Values from experiment

HgBa2CaCu2O6 (HBCCO-1212, P4/mmm, Z = 1, excess oxygen) by measurement -> volume of the unit cell 187.7 Å³
Th2N2S (Ce2O2S type, P-3m1, 5 atoms per cell, X-ray diffraction) by measurement -> volume of the unit cell 96.27 Å³
HgI2 (P42/nmc, Z = 2) by measurement -> volume of the unit cell 234.6 Å³
Nb2NiO6 (Pbcn, Z = 4, diffraction) by measurement -> volume of the unit cell 399.1 Å³
CsEuSiS4 (P212121, 28 atoms per cell, diffraction) by measurement -> volume of the unit cell 760 Å³
Ba2YIrO6 (Fm-3m, 40 atoms per cell) by measurement -> volume of the unit cell 582.2 Å³
Na2H8C6O11S2 (P-1, 58 atoms per cell, 100 K, diffraction) by measurement -> volume of the unit cell 580.1 Å³
Au2Pb (cubic Laves, Fd-3m, Z = 8, 298 K, powder X-ray diffraction) by measurement -> volume of the unit cell 495.1 Å³
CsCdCl3 (P63/mmc, 30 atoms per cell, X-ray diffraction) by measurement -> volume of the unit cell 876.4 Å³
Ir (fcc, Fm-3m, 4 atoms per cell) by measurement -> volume of the unit cell 56.23 Å³
ZrN (fcc metal lattice, Fm-3m, Z = 4, 298 K) by measurement -> volume of the unit cell 96.39 Å³
YCo5 (CaCu5 type, P6/mmm, Z = 1) by measurement -> volume of the unit cell 84.11 Å³
Cr2O3 (eskolaite, α-Al2O3 type, R-3c, hexagonal axes, Z = 6, 299 K, X-ray diffraction) by measurement -> volume of the unit cell 288.7 Å³
C5H8AgBrN2 (C2/m, Z = 4, 293 K, diffraction) by measurement -> volume of the unit cell 782 Å³
Mo (bcc, Im-3m, 2 atoms per cell, 298 K) by measurement -> volume of the unit cell 29.79 Å³
RbTiPO5 (Pna21, Z = 8, diffraction) by measurement -> volume of the unit cell 896.3 Å³
Sr2Nb5O9 (P4/mmm, 16 atoms per cell, X-ray diffraction) by measurement -> volume of the unit cell 206.5 Å³
LiNbO3 (R3c, hexagonal axes, Z = 6, powder XRD) by measurement -> volume of the unit cell 317.9 Å³
Mg4Nb2O9 (P-3c1, Z = 2, diffraction) by measurement -> volume of the unit cell 323.6 Å³
Rb2CuF4 (K2NiF4 type, I4/mmm, 14 atoms per cell) by measurement -> volume of the unit cell 238.5 Å³
Ba2InOsO6 (Fm-3m, 40 atoms per cell, 295 K, powder X-ray diffraction) by measurement -> volume of the unit cell 556.3 Å³
PuAsSe (ZrSiS type, P4/nmm, Z = 2) by measurement -> volume of the unit cell 139.1 Å³
Mo8P5 (Pm, 13 atoms per cell, diffraction) by measurement -> volume of the unit cell 185.7 Å³
CCl3 (Pnma, 32 atoms per cell, 150 K, diffraction) by measurement -> volume of the unit cell 720.9 Å³
C5H6O2N2S (P-1, 32 atoms per cell, 100 K, diffraction) by measurement -> volume of the unit cell 321 Å³
BaCuSi4O10 (P4/ncc, 64 atoms per cell, diffraction) by measurement -> volume of the unit cell 893.5 Å³
CaGe2 (C12, R-3m, hexagonal axes, Z = 6) by measurement -> volume of the unit cell 414.9 Å³
As (A7, R-3m, hexagonal axes, 6 atoms per cell, 298 K) by measurement -> volume of the unit cell 130.1 Å³
K2Sr(SeO4)2 (R-3m, hexagonal axes, Z = 3, 298 K, powder X-ray diffraction) by measurement -> volume of the unit cell 590.6 Å³
AlRe2 (I4/mmm, 6 atoms per cell, powder) by measurement -> volume of the unit cell 85.08 Å³
UGa5Rh (HoGa5Co type, P4/mmm, 7 atoms per cell) by measurement -> volume of the unit cell 125.7 Å³
Yb2Pb (Pnma, 12 atoms per cell, diffraction) by measurement -> volume of the unit cell 373.1 Å³